First-principles data

When tetragonal Be$_{2}$GeSiN$_{4}$ (I-4) is calculated with DFT-r2SCAN, the α$_{e}$ is 0.707, the binding energy of the electron polaron is 82 meV, the e⁻ polaron eff. mass is 0.45 mₑ, the Fröhlich polaron coupling constant for holes is 1.27 and the stabilisation energy of the hole polaron is 150 meV. We ran DFT-r2SCAN on orthorhombic Sc$_{3}$P (Cmcm) and found that its principal EFG component V$_{zz}$ at the P site is -2.11 ×10²¹ V/m² and its phosphorus electric field gradient (EFG) asymmetry parameter is 0.62. We ran DFT-r2SCAN on tetragonal AgMg$_{4}$Y$_{3}$ (P4/mmm) and found that its imaginary part of the interband dielectric function at 0.5 eV is 56, its imaginary part of the interband dielectric function at 0.75 eV is 44, its imaginary part of the interband dielectric function at 1 eV is 39, its imaginary part of the interband dielectric function at 1.25 eV is 30, its imaginary part of the interband dielectric function at 1.5 eV is 26 and its imaginary part of the interband dielectric function at 2 eV is 16. When monoclinic Ti$_{2}$BaO$_{5}$ (C2) is calculated with DFT-HSE06, the calculated minimum direct band gap is 4.32 eV, the calculated E$_{gap}$ with SO coupling is 3.80 eV, the crystallographic density D$_{x}$ is 5.11 g cm⁻³ and the E$_{hull}$ (compound itself excluded from the hull) is 18 meV atom⁻¹. Experiment gives it a band gap of 3.4 eV (single crystal, optical absorption edge) and a density of 5.2 g/cm³ (monoclinic, single crystal). When orthorhombic lanthanum praseodymium aluminum oxide (LaPrAl₂O₆) (Pmma, no. 51) is calculated with DFT-r2SCAN, the crystallographic density D$_{x}$ is 6.59 g cm⁻³ and the E$_{hull}$ (compound itself excluded from the hull) is 1 meV atom⁻¹. When cristobalite-type BPO4 (I-4) is calculated with DFT-r2SCAN (remark: doubtful: two programs disagree under PBEsol), the linear thermal expansivity along c at 300 K is -2.370 ×10⁻⁶ K⁻¹. Measurements on it find a linear thermal expansion coefficient of 2.1 10⁻⁶/K (low-cristobalite type, along c, 298 to 1173 K, powder XRD). We ran SCAN on Ta3WAl12 (Immm) and found that its DOS near E$_{F}$ (about ±0.4 eV) is 0.256 states/eV per atom. When trigonal GaSiO$_{3}$ (P-31m) is calculated with r2SCAN+rVV10, the shear elastic modulus is 79 GPa and the Young's modulus is 203 GPa.